Compound	Space group	Method	Result	observed
Mg2V4O9	C2/c, #15	r2SCAN+U	energy above the ground-state hull 43 meV atom⁻¹; density of states at the Fermi level 0.14 per eV per atom; bare electronic specific heat coefficient γ 4.8 mJ/(mol K²); crystallographic density D_x 4.42 g/cm3	-
MnNiP	P-62m, #189	DFT (r2SCAN)	energy above the ground-state hull 0.0 meV atom⁻¹; cohesion energy 4.39 eV atom⁻¹; density of states at the Fermi level 0.26 per eV per atom; bare electronic specific heat coefficient γ 1.86 mJ/(mol K²); crystallographic density D_x 6.79 g/cm3	-
La2CuSe	Cmcm, #63	r2SCAN+rVV10	energy above the ground-state hull 64 meV atom⁻¹; cohesion energy 4.97 eV atom⁻¹; density of states at the Fermi level 0.86 per eV per atom; bare electronic specific heat coefficient γ 8.08 mJ/(mol K²); crystallographic density D_x 6.46 g/cm3	-
FeIrCuZn	I-4m2, #119	DFT (r2SCAN)	energy above the ground-state hull 83 meV atom⁻¹; cohesion energy 4.39 eV atom⁻¹; density of states at the Fermi level 0.47 per eV per atom; bare electronic specific heat coefficient γ 4.40 mJ/(mol K²); crystallographic density D_x 12.06 g/cm3; E_form (SOC) -0.091 eV atom⁻¹	-
Sr3SnRuO7	I4mm, #107	DFT (r2SCAN)	energy above the ground-state hull 32 meV atom⁻¹; cohesion energy 5.28 eV atom⁻¹; density of states at the Fermi level 0.19 per eV per atom; bare electronic specific heat coefficient γ 5.4 mJ/(mol K²); crystallographic density D_x 6.02 g/cm3; E_form (SOC) -2.376 eV atom⁻¹	-
Ca2MgZnN	P4/mmm	DFT (r2SCAN)	energy above the ground-state hull 110 meV atom⁻¹; cohesion energy 2.95 eV atom⁻¹; density of states at the Fermi level 0.39 per eV per atom; bare electronic specific heat coefficient γ 4.65 mJ/(mol K²); crystallographic density D_x 2.99 g/cm3	-
Ta2NbSb	Ama2, #40	DFT (r2SCAN)	energy above the ground-state hull 1 meV atom⁻¹; cohesion energy 6.45 eV atom⁻¹; density of states at the Fermi level 0.31 per eV per atom; bare electronic specific heat coefficient γ 2.92 mJ/(mol K²); crystallographic density D_x 13.06 g/cm3; E_form (SOC) -0.233 eV atom⁻¹	-
Ba3Sb2O7	I4/mmm, #139	DFT (r2SCAN)	energy above the ground-state hull 119 meV atom⁻¹; cohesion energy 4.88 eV atom⁻¹; density of states at the Fermi level 0.14 per eV per atom; bare electronic specific heat coefficient γ 3.8 mJ/(mol K²); crystallographic density D_x 6.46 g/cm3; E_form (SOC) -2.281 eV atom⁻¹	-
FeCo5	P-3m1, #164	DFT (r2SCAN)	energy above the ground-state hull 9 meV atom⁻¹; cohesion energy 4.78 eV atom⁻¹; density of states at the Fermi level 0.77 per eV per atom; bare electronic specific heat coefficient γ 10.86 mJ/(mol K²); crystallographic density D_x 8.73 g/cm3	-
VPd6Ag	P4/mmm, #123	DFT (r2SCAN)	energy above the ground-state hull 7 meV atom⁻¹; cohesion energy 4.20 eV atom⁻¹; density of states at the Fermi level 0.94 per eV per atom; bare electronic specific heat coefficient γ 17.76 mJ/(mol K²); crystallographic density D_x 11.07 g/cm3	-
La2Rh3Bi2	I213, #199	DFT (r2SCAN)	energy above the ground-state hull 0.0 meV atom⁻¹; cohesion energy 4.89 eV atom⁻¹; density of states at the Fermi level 0.43 per eV per atom; bare electronic specific heat coefficient γ 7.14 mJ/(mol K²); crystallographic density D_x 9.65 g/cm3; E_form (SOC) -0.754 eV atom⁻¹	-
MgPtP	Pmc21	DFT (r2SCAN)	energy above the ground-state hull 54 meV atom⁻¹; cohesion energy 4.39 eV atom⁻¹; density of states at the Fermi level 0.17 per eV per atom; bare electronic specific heat coefficient γ 1.20 mJ/(mol K²); crystallographic density D_x 8.14 g/cm3; E_form (SOC) -0.780 eV atom⁻¹	-
YNi2Zn4	P42/mnm	DFT (r2SCAN)	energy above the ground-state hull 44 meV atom⁻¹; cohesion energy 3.10 eV atom⁻¹; density of states at the Fermi level 0.40 per eV per atom; bare electronic specific heat coefficient γ 6.65 mJ/(mol K²); crystallographic density D_x 7.43 g/cm3	-
Ti4IrC2	Cmcm, #63	DFT (r2SCAN)	energy above the ground-state hull 68 meV atom⁻¹; cohesion energy 6.73 eV atom⁻¹; density of states at the Fermi level 0.35 per eV per atom; bare electronic specific heat coefficient γ 5.81 mJ/(mol K²); crystallographic density D_x 7.49 g/cm3; E_form (SOC) -0.861 eV atom⁻¹	-
Sc2TaRu3	Cmmm, #65	DFT (r2SCAN)	energy above the ground-state hull 0.0 meV atom⁻¹; cohesion energy 6.50 eV atom⁻¹; density of states at the Fermi level 0.28 per eV per atom; bare electronic specific heat coefficient γ 3.96 mJ/(mol K²); crystallographic density D_x 9.89 g/cm3; E_form (SOC) -0.688 eV atom⁻¹	-
Mg2Co5ZnB2	P4/mbm, #127	DFT (r2SCAN)	energy above the ground-state hull 52 meV atom⁻¹; cohesion energy 4.19 eV atom⁻¹; density of states at the Fermi level 0.39 per eV per atom; bare electronic specific heat coefficient γ 9.1 mJ/(mol K²); crystallographic density D_x 6.63 g/cm3	-
Cs3Cu2HgCl9	P-3m1, #164	r2SCAN+U+rVV10	energy above the ground-state hull 53 meV atom⁻¹; density of states at the Fermi level 0.25 per eV per atom; bare electronic specific heat coefficient γ 8.8 mJ/(mol K²); crystallographic density D_x 4.59 g/cm3; E_form (SOC) -1.384 eV atom⁻¹	-
NiPd6Ga2	Fmmm, #69	DFT (r2SCAN)	energy above the ground-state hull 26 meV atom⁻¹; cohesion energy 4.31 eV atom⁻¹; density of states at the Fermi level 0.40 per eV per atom; bare electronic specific heat coefficient γ 8.37 mJ/(mol K²); crystallographic density D_x 10.86 g/cm3	-
UIr	Cmcm, #63	DFT (r2SCAN)	energy above the ground-state hull 0.0 meV atom⁻¹; cohesion energy 6.97 eV atom⁻¹; density of states at the Fermi level 1.46 per eV per atom; bare electronic specific heat coefficient γ 6.90 mJ/(mol K²); crystallographic density D_x 16.85 g/cm3; E_form (SOC) -0.724 eV atom⁻¹	UIr (P21): Sommerfeld coefficient 49 mJ/(mol K²)
SrHfPt2	P4/mmm, #123	DFT (r2SCAN)	energy above the ground-state hull 59 meV atom⁻¹; cohesion energy 5.88 eV atom⁻¹; density of states at the Fermi level 0.49 per eV per atom; bare electronic specific heat coefficient γ 4.68 mJ/(mol K²); crystallographic density D_x 12.72 g/cm3; E_form (SOC) -0.973 eV atom⁻¹	-
La4Pd12Sn	Im-3m	DFT (r2SCAN)	energy above the ground-state hull 0.0 meV atom⁻¹; cohesion energy 4.86 eV atom⁻¹; density of states at the Fermi level 0.30 per eV per atom; bare electronic specific heat coefficient γ 11.9 mJ/(mol K²); crystallographic density D_x 9.85 g/cm3; E_form (SOC) -0.847 eV atom⁻¹	-
Zr4Co2N	Fd-3m, #227	DFT (r2SCAN)	energy above the ground-state hull 55 meV atom⁻¹; cohesion energy 6.01 eV atom⁻¹; density of states at the Fermi level 0.52 per eV per atom; bare electronic specific heat coefficient γ 8.61 mJ/(mol K²); crystallographic density D_x 7.33 g/cm3	-
Ti3Ga2N	P4132, #213	DFT (r2SCAN)	energy above the ground-state hull 44 meV atom⁻¹; cohesion energy 5.10 eV atom⁻¹; density of states at the Fermi level 0.62 per eV per atom; bare electronic specific heat coefficient γ 8.76 mJ/(mol K²); crystallographic density D_x 6.18 g/cm3	-
FeCoPd2	P4/mmm, #123	DFT (r2SCAN)	energy above the ground-state hull 68 meV atom⁻¹; cohesion energy 4.48 eV atom⁻¹; density of states at the Fermi level 0.44 per eV per atom; bare electronic specific heat coefficient γ 4.12 mJ/(mol K²); crystallographic density D_x 10.13 g/cm3	-
TaVGe	Pnma	DFT (r2SCAN)	energy above the ground-state hull 0.0 meV atom⁻¹; cohesion energy 5.98 eV atom⁻¹; density of states at the Fermi level 0.38 per eV per atom; bare electronic specific heat coefficient γ 2.64 mJ/(mol K²); crystallographic density D_x 11.14 g/cm3; E_form (SOC) -0.474 eV atom⁻¹	-
AgAu6Sn	P-6m2, #187	DFT (r2SCAN)	energy above the ground-state hull 31 meV atom⁻¹; cohesion energy 3.36 eV atom⁻¹; density of states at the Fermi level 0.26 per eV per atom; bare electronic specific heat coefficient γ 4.88 mJ/(mol K²); crystallographic density D_x 16.12 g/cm3; E_form (SOC) -0.027 eV atom⁻¹	-
ScMg3Ag	Pnma, #62	DFT (r2SCAN)	energy above the ground-state hull 37 meV atom⁻¹; cohesion energy 2.50 eV atom⁻¹; density of states at the Fermi level 0.61 per eV per atom; bare electronic specific heat coefficient γ 7.20 mJ/(mol K²); crystallographic density D_x 3.51 g/cm3	-
Sc4PdPt2Ag	R-3m, #166	DFT (r2SCAN)	energy above the ground-state hull 7 meV atom⁻¹; cohesion energy 5.28 eV atom⁻¹; density of states at the Fermi level 0.56 per eV per atom; bare electronic specific heat coefficient γ 10.64 mJ/(mol K²); crystallographic density D_x 8.96 g/cm3; E_form (SOC) -0.965 eV atom⁻¹	-
La2NiAl6Si4	R-3m, #166	DFT (r2SCAN)	energy above the ground-state hull 0.0 meV atom⁻¹; cohesion energy 4.54 eV atom⁻¹; density of states at the Fermi level 0.22 per eV per atom; bare electronic specific heat coefficient γ 6.9 mJ/(mol K²); crystallographic density D_x 3.88 g/cm3	-
ScZn2Al	Ama2, #40	DFT (r2SCAN)	energy above the ground-state hull 49 meV atom⁻¹; cohesion energy 3.00 eV atom⁻¹; density of states at the Fermi level 0.40 per eV per atom; bare electronic specific heat coefficient γ 3.76 mJ/(mol K²); crystallographic density D_x 5.14 g/cm3	-
Sr3Sc2Bi4	C2/m, #12	r2SCAN+rVV10	energy above the ground-state hull 83 meV atom⁻¹; cohesion energy 3.64 eV atom⁻¹; density of states at the Fermi level 0.45 per eV per atom; bare electronic specific heat coefficient γ 9.45 mJ/(mol K²); crystallographic density D_x 6.33 g/cm3; E_form (SOC) -0.901 eV atom⁻¹	-
VPd3	Pmmn, #59	DFT (r2SCAN)	energy above the ground-state hull 0.0 meV atom⁻¹; cohesion energy 4.52 eV atom⁻¹; density of states at the Fermi level 0.68 per eV per atom; bare electronic specific heat coefficient γ 6.44 mJ/(mol K²); crystallographic density D_x 10.59 g/cm3	-